[r2SCAN] HfMn₂Pt₉ [P3̄m1] (remark: without LO-TO splitting): highest phonon wavenumber at q = 0 (without LO–TO splitting) = 204 cm^-1
[PBEsol] Y₂TaNbSi₂ [P4̄m2]: resistivity ρ_a at T = 300 K = 31 μΩ-cm, ρ (I ∥ c) at 300 K = 45 μΩ-cm
[r2SCAN] Co₉AgCu₂ [P1̄], -1.5% biaxial strain in (001), no Poisson relaxation: magnetic moment = 1.38 μB/atom
[r2SCAN+U] Cs₂TlVF₆ [R3̄m]: main component V_zz of the EFG tensor at V = 8.48 ×10²¹ V/m², η of the EFG at V = 0.00, magnitude of the V quadrupole coupling constant = 10.7 MHz, highest V NQR frequency = 2.28 MHz, main component V_zz of the EFG tensor at F = 5.90 ×10²¹ V/m², η of the EFG at F = 0.32
[r2SCAN] Sr2Ta2O7 [Cmcm], neutral Ta vacancy, site 4c at 0 0.16 0.25, Ta-rich: E_form = 14.70 eV
[r2SCAN] Sc₄PtCu₂Al [R3̄m]: 3d-projected local density of states at the Fermi level per eV per scandium atom = 0.88, 5d-projected local density of states at the Fermi level per eV per platinum atom = 0.13, 3d-projected local density of states at the Fermi level per eV per copper atom = 0.13, 3p-projected local density of states at the Fermi level per eV per aluminum atom = 0.38
[PBEsol] β-HgS [F-43m], Ti substituting for Hg, 1 in 27: substitutional energy = -1.75 eV
[LAK] L12 PdAu3 [Pm-3m]: E_form = -0.10 eV atom⁻¹ [measured: PdAu3 (alloy, Fm-3m): formation enthalpy = -32 kJ/mol, or -0.082 eV/atom (298 K, direct reaction calorimetry)]
[r2SCAN] Y2Mn4Ga3C3 [C2]: 4d-projected local density of states at the Fermi level per eV per yttrium atom = 0.33, 3d-projected local density of states at the Fermi level per eV per manganese atom = 0.52, 4s-projected local density of states at the Fermi level per eV per gallium atom = 0.023, 4p-projected local density of states at the Fermi level per eV per gallium atom = 0.16, 2p-projected local density of states at the Fermi level per eV per carbon atom = 0.14
[PBEsol] BaSbAsO₆ [P312], under an applied pressure of 8 GPa: frequency of the lowest Γ-point optical mode (negative values denote imaginary frequencies) = 114.8 cm^-1
[r2SCAN] In2O(PO4) [P-1]: average Bader volume of In = 14.4 Å^3, average Bader volume of P = 2.8 Å^3, average Bader volume of O = 13.7 Å^3
[r2SCAN] Cu₄Au [C2/m]: atomic volume = 12.8 Å^3/atom